Computed values

Compound  Space group  System  Theory  Result
Na₃O₆Sr₂W  C2/m  -  hybrid DFT (HSE06)  max. abs. magnetic moment per W atom (within atomic spheres) 0.42 μ_B
Cl₂INa  C2/c  +1% isotropic strain within the (001) plane  MACE-MPA-0 (machine-learned potential)  average volume per atom 34.0 Å³/atom
NbCoMo4  Cmm2  +2.4% biaxial strain in the (001) plane  PET-MAD-S 1.6 (machine-learned potential)  lowest optical phonon frequency at Γ (imaginary shown as negative) 52.23 cm^-1
CrO₇P₂  P2₁/c  -  r²SCAN+U  electron effective mass along [010] 1.2 m₀; effective mass of electrons at an angle of 2° to the crystallographic a axis 1.3 m₀; effective electron mass at 2° to the ab-plane normal 7.9 m₀
As₂O₂TiY₂Zn  P4̄m2  -  hybrid DFT (HSE06)  computed VBM–CBM gap 0.00 eV
Mn(CO3)2  R-3  -  r²SCAN+U+rVV10  magnetization M 0.33 μ_B/atom
Ga₃O₆V  C2/c  -  r²SCAN+U  max. atomic moment 1.50 μ_B; saturation magnetic polarisation J_s 0.00 T; min(E_non-FM) − E_FM -43 meV per magnetic atom
CsTmS2  R-3m  N on S's site, in the growth that favours it most  r²SCAN+rVV10 with HSE06 band edges  defect formation energy at mid-gap 1.91 eV
Ba₂Bi₄Mg₂Th  C2/m  -  r²SCAN+rVV10  number of electrons in occupied 5p states per Ba atom 6.0; centre of gravity of the occupied Ba 5p states with respect to the top of the valence band -14.21 eV; number of electrons in occupied 6d states per Th atom 2.6; number of electrons in occupied 5f states per Th atom 0.5; centre of gravity of the occupied Th 5f states with respect to the top of the valence band -1.19 eV; number of electrons in occupied 6s states per Bi atom 1.8
HgSe₄SiTl₂  I4̄2m  pH: 7  a Pourbaix diagram (r²SCAN+rVV10, with tabulated energies of ions and oxides)  Pourbaix decomposition energy at pH 7 and 1.23 V 2.87 eV atom⁻¹; dissolved plus gaseous atom fraction on an O- and H-free basis (pH = 7, E = 1.23 V) 75 %; V(O-containing solid products)/V(parent) at pH 7, E = 1.23 V 0.3
AmB₂F₁₀H  P2₁/m  -  DFT (r2SCAN)  distance between the nearest hydrogen and fluorine atoms 0.96 Å; distance between the nearest boron and fluorine atoms 1.35 Å; distance between the nearest americium and fluorine atoms 2.24 Å
C7H7NS4W  P-1  -  r²SCAN+rVV10  distance between the nearest hydrogen and carbon atoms 1.08 Å; distance between the nearest nitrogen and carbon atoms 1.35 Å; distance between the nearest carbon and sulfur atoms 1.81 Å; distance between the nearest tungsten and sulfur atoms 2.14 Å
Cu₅La₂Pd₅  Pmmm  -  DFT (r2SCAN)  interband contribution to ε_2 at 0.5 eV 31; interband contribution to ε_2 at 0.75 eV 36; interband contribution to ε_2 at 1 eV 27; interband contribution to ε_2 at 1.25 eV 26; interband contribution to ε_2 at 1.5 eV 28; interband contribution to ε_2 at 2 eV 23
BiO₆Sr₂Ta  C2/m  -  r²SCAN shifted to the HSE06 gap  n_∞ 2.17; optical dielectric constant 4.71; optical constant n at 589 nm 2.25; birefringence Δn at long wavelengths 0.036; Δn at 589 nm 0.035; V_d 19
Ni₄ScTi₇  Cm  far configuration  PET-OMAD-S (machine-learned potential)  energy change ΔE on forming the pair from isolated defects -0.427 eV
As₂Cs₂KLu  Ibam  -  r²SCAN+rVV10  c-axis hole mass m_h,c 0.48 m₀; hole effective mass along [100] 1.8 m₀